Task: estimate the HSE06 result for V₂ScRb₃O₈ in No. 164.
Answer: computed band gap Eg 4.72 eV

When SnTl2As2S6 (P-3) is measured, the band gap is 1.68 eV (powder, diffuse reflectance).
Task: estimate the HSE06 result for erniggliite (SnTl₂As₂S₆).
Answer: computed band gap Eg 1.67 eV